DFT results

[DFT-HSE06] Hg3SeS2 (C2): theoretical VBM–CBM gap = 1.80 eV
[r2SCAN fit to orders, Monte Carlo] Ni3Se2S (P63/mmc), transition: Néel: antiferromagnetic ordering temperature T_N by total-energy mapping = 958 K
[r2SCAN+U+rVV10] FeZnF5 (No. 15): largest site-resolved magnetic moment = 4.06 μB, magnetization = 0.00 T, energy advantage of parallel spin alignment over the best alternative arrangement = -31 meV per magnetic atom
[MACE-MPA-0+D3(BJ) (machine-learned potential)] GdKSeTe (No. 160): frequency of the lowest Γ-point optical mode (negative values denote imaginary frequencies) = 92.31 cm⁻¹
[phonons alone in PBEsol, at 300 K] Y2PBr2 (No. 164): electron mean free path at 300 K = 10.9 nm
[DFT-HSE06] chalcopyrite CaGeN2: theoretical min. direct gap = 4.06 eV
[DFT-r2SCAN] Nb2MgN4 (No. 6): heat of formation = -1.03 eV atom⁻¹
[DFT-r2SCAN] NbMnO4 (No. 119) (remark: the magnetic order is undecided): largest site-resolved magnetic moment = 3.40 μB, magnetization = 0.64 T, absolute spin polarisation at the Fermi level = 100 %, energy advantage of parallel spin alignment over the best alternative arrangement = 1 meV per magnetic atom
[r2SCAN+D4] yttrium triiodide (YI3) (No. 148): net magnetization = 0.00 μB per atom
[DFT-PBE] Ru2OsIr3Zn2 (P-6m2): cell volume per atom = 14.1 Å³ per atom
[r2SCAN+rVV10, from the Fermi surface] Y5Ru2 (C2/c): average plasma frequency ωp = 1.80 eV
[DFT-r2SCAN] Au2Cs2TeS (No. 25): cell volume per atom = 38.5 Å³ per atom
[DFT-r2SCAN] TaTi2ZrN4 (No. 99): heat of formation = -1.68 eV atom⁻¹
[DFT (LDA)] Zn2SeO (No. 115) (remark: doubtful): average DOS within approximately ±0.4 eV of the Fermi level = 0.038 states/eV per atom
[DFT-r2SCAN] TlRhS2 (R-3m): D_calc = 7.59 g/cm3, energy relative to competing phases = 37 meV/atom, cohesive energy Ec = 3.88 eV atom⁻¹, N(EF) = 0.16 per eV per atom
[r2SCAN, at 0 K, by one route] YCs2F5 (No. 123): Ps = 0.0 μC/cm²
[r2SCAN+rVV10] tetragonal cupric chromite (No. 141): largest site-resolved magnetic moment = 2.29 μB, magnetization = 0.00 T, energy advantage of parallel spin alignment over the best alternative arrangement = -5 meV per magnetic atom [experiment: ordered moment 2.61 μB (for Cr, the total of its ferrimagnetic and antiferromagnetic components, at 2 K, by neutron diffraction, on a powder), saturation moment per atom 0.071 μB (tetragonal spinel (c/a < 1), approximate)]
[DFT-r2SCAN] CuNbZr2 (No. 123): net magnetization = 0.00 μB per atom
[PET-OMAD-S (machine-learned potential)] Ag2CuIn (P-6m2): frequency of the lowest Γ-point optical mode (negative values denote imaginary frequencies) = 66.38 cm⁻¹
[DFT-r2SCAN] GePoO4 (I41/amd): D_calc = 7.19 g/cm3, energy relative to competing phases = 36 meV/atom, cohesive energy Ec = 4.32 eV atom⁻¹
[DFT-HSE06] InMgCl3 (No. 63): theoretical VBM–CBM gap = 3.24 eV
[DFT-r2SCAN] TaCuB4 (Amm2): D_calc = 8.34 g/cm3, cohesive energy Ec = 6.34 eV atom⁻¹, N(EF) = 0.06 per eV per atom
[DFT-r2SCAN] IrCu (No. 123) (remark: doubtful: it includes the strain energy of another functional's geometry): heat of formation = 0.27 eV atom⁻¹
[DFT-PBEsol] half-Heusler BiNiZr: constant-volume pressure rise per kelvin at 300 K from DFT-PBEsol = 4.16 MPa/K, PBEsol magnitude of the thermal pressure coefficient αK_T at T = 300 K = 4.16 MPa/K
[LDA (VWN)] indium(II) telluride (InTe), 2D sheet, bilayer, 0° twist, Te at the hollow site (remark: doubtful: it includes the strain energy of another functional's geometry): interlayer binding energy Eb of the two sheets = 0.179 J/m^2
[DFT-HSE06] BiBS3 (No. 173): theoretical min. direct gap = 2.47 eV
[DFT-r2SCAN] GaIn5As6 (No. 115), under an applied pressure of 1.5 GPa: theoretical VBM–CBM gap = 0.26 eV
[DFT-r2SCAN] Ni2BaAsP (No. 129): bulk modulus = 75 GPa
[DFT-r2SCAN] TaSrCsO4 (No. 129): cell volume per atom = 16.6 Å³ per atom
[PBEsol+DMFT at 600 K with a fixed double counting] dinickel boride (Ni2B) (No. 140): relative DMFT spectral weight of the magnetic ions at the poorer gap edge (taken as 0 for no gap or a gap set by a wide band) = 0.0 %
[DFT-PBEsol] pyrite-type gold diantimonide, under an applied pressure of 8 GPa (remark: without LO-TO splitting): highest phonon wavenumber at q = 0 (without LO–TO splitting) = 190 cm⁻¹
[r2SCAN+rVV10] strontium lanthanum gallate (SrLaGaO4) (No. 107): theoretical smallest valence-to-conduction band gap at the same k-point = 3.995 eV